Computed values

crystal & symmetry & case & functional & remark & result & observed \\
\hline
Ti$_{2}$Mn$_{2}$LaSr$_{3}$O$_{12}$ & R$\bar{3}$m & - & r²SCAN+U & - & n(La 5d) per atom summed over filled states 1.1; mean energy of the filled lanthanum 5d states measured from the valence band edge -3.77 eV; n(La 4f) per atom summed over filled states 0.2; mean energy of the filled lanthanum 4f states measured from the valence band edge -2.73 eV; n(Mn 3d) per atom summed over filled states 4.8; mean energy of the filled manganese 3d states measured from the valence band edge -4.51 eV & - \\
V$_{2}$O$_{11}$Se$_{2}$ & C2/c & Va$_{\mathrm{O}}$ defect, Wyckoff position 8f (0.15, 0.12, 0.91), chemical potentials set by the host's decomposition products & r²SCAN with HSE06 band edges & further charges may be stable & E$_{f}$(q = +2, E$_{F}$ = E$_{VBM}$) -2.95 eV; E$_{f}$(q = 0, E$_{F}$ = E$_{VBM}$) 1.04 eV & - \\
InTi$_{3}$S$_{6}$ (indium titanium sulfide) & P$\bar{3}$m1 & - & r²SCAN+rVV10 & - & avg. Bader charge (In) 0.46 e; avg. Bader charge (Ti) 1.83 e; avg. Bader charge (S) -0.99 e & - \\
intermetallic La$_{2}$RhCuZn$_{4}$ & Amm2 & - & DFT-r2SCAN & - & average Bader volume of La 22.3 Å³; average Bader volume of Rh 21.3 Å³; average Bader volume of Cu 16.6 Å³; average Bader volume of Zn 18.0 Å³ & - \\
NbTlOBr$_{4}$ & C2 & - & r²SCAN+rVV10 & - & electron effective mass m* 1.00 mₑ & - \\
TlMg(SO4)2 & R-3 & - & DFT-r2SCAN & - & electron mass m* in the basal (ab) plane 1.4 mₑ; electron effective mass along c 22 mₑ & - \\
intermetallic NiCu & Pmmn & - & DFT-r2SCAN & - & unscreened Drude ħω_p 5.68 eV; smallest eigenvalue of the unscreened plasma frequency tensor 5.36 eV; localized surface plasmon resonance quality factor −ε$_{1}$/ε$_{2}$ at 633 nm 0.53; percentage of solar radiation absorbed by an opaque slab 31 %; visible light transmission (VLT) through a 10 nm film 24 %; average interband ε₂ between 800 and 2500 nm 38 & - \\
Fe$_{7}$As$_{6}$O$_{24}$ & P$\bar{1}$ & - & r²SCAN+U & - & AFM ordering temperature (T$_{N}$) 56 K; mean-field transition temperature T$_{MF}$ 93 K; Θ$_{CW}$ -115 K; spin-wave bandwidth 13 meV; maximum magnon velocity v$_{max}$ 4.0 km s⁻¹; lowest spin-wave speed c$_{min}$ 1.5 km s⁻¹ & - \\
Cu3AuS2 & P1 & electrons & r²SCAN+SOC & The undoped crystal's own electrons and holes change the coefficient by 10 μV/K or more up to 10¹⁸ per cm³ at 600 K and up to 10¹⁹ at 900 K, and the second set's often at heavier doping and lower temperature too. Those values hang on the gap, and on giving electrons and holes the same relaxation time. r2SCAN usually makes a gap too narrow. HSE06 gives these bands a gap of 1.12 eV & highest power factor normalised by the relaxation time at 300 K 6.9 ×10¹⁰ W/(m K² s); highest power factor normalised by the relaxation time at 600 K 20 ×10¹⁰ W/(m K² s); highest power factor normalised by the relaxation time at 900 K 37 ×10¹⁰ W/(m K² s) & - \\
intermetallic Rh$_{3}$PdSn$_{2}$ & Cmmm & - & DFT-r2SCAN & - & unscreened Drude ħω_p 4.16 eV; smallest eigenvalue of the unscreened plasma frequency tensor 3.72 eV; lowest volume plasmon energy E$_{p}$ 17.33 eV; localized surface plasmon resonance quality factor −ε$_{1}$/ε$_{2}$ at 633 nm 0.11; percentage of solar radiation absorbed by an opaque slab 41 %; visible light transmission (VLT) through a 10 nm film 22 % & - \\
Sc4PAsBi2 & P2/m & - & MACE-MPA-0 (machine-learned potential) & - & lowest zone-center optical phonon frequency (negative if imaginary) 57.03 cm⁻¹ & - \\
MgGe$_{2}$HgTe$_{4}$ & P2/m & - & PET-OMat-S (machine-learned potential) & - & bulk modulus B$_{0}$ 44 GPa & - \\
intermetallic Co$_{3}$AgNi$_{4}$ & P4/mmm & - & MACE-MPA-0 (machine-learned potential) & - & mean atomic volume 11.8 A^3/atom & - \\
non-crystalline Si$_{0.73}$Al$_{0.27}$O$_{1.333}$N$_{0.354}$ & - & - & r²SCAN+rVV10 & a learned potential made the glass & Cahill-Pohl minimum thermal conductivity at 300 K 1.3 W/m-K; Cahill-Pohl minimum thermal conductivity at high temperature 1.6 W/m-K; longitudinal elastic wave speed 7.26 km s⁻¹; transverse elastic wave velocity 4.15 km s⁻¹ & - \\
ZrAuGa & P63/mmc & neutral Zr vacancy, Zr-rich & DFT-r2SCAN & - & unrelaxed formation energy E$_{f}$ 2.27 eV & - \\
intermetallic V$_{3}$Cu$_{4}$ & P6/mmm & - & DFT-PBEsol & without LO-TO splitting & highest Γ-point phonon frequency 332 cm⁻¹ & - \\
Mn3Ru3ZnP4 & P-6m2 & - & DFT-r2SCAN & - & heat of formation -0.55 eV per atom & - \\
Al$_{2}$BaSb$_{2}$O$_{7}$ & R32 & - & DFT-r2SCAN & - & average Bader volume of Ba 26.4 Å³; average Bader volume of Al 3.5 Å³; average Bader volume of Sb 23.6 Å³; average Bader volume of O 18.0 Å³ & - \\
MgTeO$_{4}$ & P2/c & N$_{\mathrm{O}}$ defect, Wyckoff site 4g, x = 0.28, y = 0.4, z = 0.07 & DFT-HSE06 & further charges may be stable & transition level ε(−/0) measured from the VBM 2.26 eV; transition level ε(−/0) measured down from the CBM 1.35 eV & - \\
non-crystalline 58.2HfO$_{2}$–26.2La$_{2}$O$_{3}$–15.6Sc$_{2}$O$_{3}$ (mol%) & - & - & r²SCAN+rVV10 & a learned potential made the glass & optical dielectric constant 4.26; zero-frequency dielectric constant 23.4 & - \\
Rb3CaF6 & P-1 & - & DFT-r2SCAN & - & hull distance 70 meV/atom; atomisation energy per atom 3.94 eV per atom; density ρ 3.40 g/cm3 & - \\
MgMnGe (magnesium manganese germanide) & P4/nmm & - & DFT-r2SCAN & - & N(E) within ~0.2 eV of E$_{F}$ 0.466 states/eV per atom; spin polarization P close to the Fermi level -16.33 %; largest local magnetic moment (spin contribution) 3.503 Bohr magnetons & ordered moment = 2.9 μB (powder, for Mn, 2 K, neutron diffraction) \\
intermetallic Y$_{3}$Mg$_{3}$Pd$_{2}$Au & P$\bar{6}$2m & - & DFT-r2SCAN & - & electric field gradient V$_{zz}$ at Pd 6.57 ×10²¹ V/m²; EFG asymmetry (Pd) 0.00; Pd quadrupolar coupling constant C$_{Q}$ (absolute value) 105 MHz; highest Pd NQR frequency 31.5 MHz & - \\
NaZnAs & P4/nmm & - & DFT-r2SCAN & - & Zn quadrupolar coupling constant C$_{Q}$ (absolute value) 2.71 MHz; highest Zn NQR frequency 0.813 MHz; electric field gradient V$_{zz}$ at As 0.93 ×10²¹ V/m²; EFG asymmetry (As) 0.00; As quadrupolar coupling constant C$_{Q}$ (absolute value) 6.99 MHz; highest As NQR frequency 3.50 MHz & - \\